As measured, AlBaGeH (P3m1) has a volume of 21.32 Å³/atom (300 K, diffraction). According to GGA-PBEsol, AlBaGeH [P3m1] has a volume of 20.7 Å³/atom.
At the r²SCAN level, BiPb$_{3}$Ni$_{4}$Zr$_{4}$ [P$\bar{4}$3m] shows a volume of 19.9 Å³/atom.